Calculated properties

With r2SCAN, we obtain for SrMn2Pt3 (No. 191) a relative change in magnetic moment per unit volumetric strain, (dM/M)/(dV/V) of 0.37 and a hydrostatic bulk modulus of 119 GPa.
With r2SCAN, we obtain for HfTi4In5 (P4/mmm) a relative change in magnetic moment per unit volumetric strain, (dM/M)/(dV/V) of 2.86 and a hydrostatic bulk modulus of 94.5 GPa.
Calculations on Sc3WMn8 (No. 1) with r2SCAN yield a relative change in magnetic moment per unit volumetric strain, (dM/M)/(dV/V) of 1.22 and a hydrostatic bulk modulus of 73.5 GPa.
Calculations on Mo3Mn8Ir (No. 156) with r2SCAN yield a relative change in magnetic moment per unit volumetric strain, (dM/M)/(dV/V) of 2.31 and a hydrostatic bulk modulus of 126 GPa.
In experiments on NdCoAsO (P4/nmm), the bulk modulus is 111.2 GPa (powder, 300 K, synchrotron XRD in a diamond anvil cell to 23.6 GPa). With r2SCAN, we obtain for NdCoAsO (No. 129) (remark: 4f moments left out) a relative change in magnetic moment per unit volumetric strain, (dM/M)/(dV/V) of 0.53 and a hydrostatic bulk modulus of 101 GPa.
With r2SCAN, we obtain for La2CoGa6 (No. 225) a relative change in magnetic moment per unit volumetric strain, (dM/M)/(dV/V) of 21.7 and a hydrostatic bulk modulus of 78.3 GPa.
With r2SCAN, we obtain for HoCo4B4 (No. 137) (remark: 4f moments left out) a relative change in magnetic moment per unit volumetric strain, (dM/M)/(dV/V) of 2.47 and a hydrostatic bulk modulus of 238 GPa.
With r2SCAN, we obtain for Ni2SnSe3 (No. 164) a relative change in magnetic moment per unit volumetric strain, (dM/M)/(dV/V) of 0.70 and a hydrostatic bulk modulus of 61.4 GPa.
With r2SCAN, we obtain for Y8NiAg2 (No. 12) a relative change in magnetic moment per unit volumetric strain, (dM/M)/(dV/V) of 0.51 and a hydrostatic bulk modulus of 52.7 GPa.
With r2SCAN, we obtain for Hf5FeRh4 (P4/mmm) a relative change in magnetic moment per unit volumetric strain, (dM/M)/(dV/V) of 2.49 and a hydrostatic bulk modulus of 173 GPa.
With r2SCAN, we obtain for CoIr3 (No. 12) a relative change in magnetic moment per unit volumetric strain, (dM/M)/(dV/V) of 1.10 and a hydrostatic bulk modulus of 319 GPa.
Calculations on Mn2FeMoO6 (No. 1) with r²SCAN+U yield a relative change in magnetic moment per unit volumetric strain, (dM/M)/(dV/V) of 0.16 and a hydrostatic bulk modulus of 157 GPa.
With r2SCAN, we obtain for FeRhIrPt (No. 47) a relative change in magnetic moment per unit volumetric strain, (dM/M)/(dV/V) of 0.47 and a hydrostatic bulk modulus of 268 GPa.
With r2SCAN, we obtain for Sc6FeGa2 (No. 189) a relative change in magnetic moment per unit volumetric strain, (dM/M)/(dV/V) of 0.94 and a hydrostatic bulk modulus of 73.0 GPa.
With r2SCAN, we obtain for Ti3NbSb (No. 2) a relative change in magnetic moment per unit volumetric strain, (dM/M)/(dV/V) of 9.08 and a hydrostatic bulk modulus of 123 GPa.
With r2SCAN, we obtain for Ca4RhSn (No. 15) a relative change in magnetic moment per unit volumetric strain, (dM/M)/(dV/V) of -2.86 and a hydrostatic bulk modulus of 28.2 GPa.
Calculations on Sr2Ni (No. 12) with r²SCAN+rVV10 yield a relative change in magnetic moment per unit volumetric strain, (dM/M)/(dV/V) of 0.66 and a hydrostatic bulk modulus of 13.4 GPa.
Calculations on Sc2Ti3Ga4 (No. 14) with r2SCAN yield a relative change in magnetic moment per unit volumetric strain, (dM/M)/(dV/V) of 1.01 and a hydrostatic bulk modulus of 103 GPa.
With r²SCAN+rVV10, we obtain for NiCr2Te6 (No. 162) a relative change in magnetic moment per unit volumetric strain, (dM/M)/(dV/V) of 0.41 and a hydrostatic bulk modulus of 33.4 GPa.
With r2SCAN, we obtain for inverse Heusler Fe2RhSi a relative change in magnetic moment per unit volumetric strain, (dM/M)/(dV/V) of 0.68 and a hydrostatic bulk modulus of 222 GPa.
With r2SCAN, we obtain for MnRuAs (No. 189) a relative change in magnetic moment per unit volumetric strain, (dM/M)/(dV/V) of 0.26 and a hydrostatic bulk modulus of 170 GPa.
With r2SCAN, we obtain for CaMnGa4 (No. 51) a relative change in magnetic moment per unit volumetric strain, (dM/M)/(dV/V) of 1.18 and a hydrostatic bulk modulus of 55.4 GPa.
Calculations on Gd2InGe2 (No. 127) with r2SCAN yield a relative change in magnetic moment per unit volumetric strain, (dM/M)/(dV/V) of 0.04 and a hydrostatic bulk modulus of 67.8 GPa.
With r2SCAN, we obtain for V6CrMn (No. 38) a relative change in magnetic moment per unit volumetric strain, (dM/M)/(dV/V) of 8.32 and a hydrostatic bulk modulus of 97.0 GPa.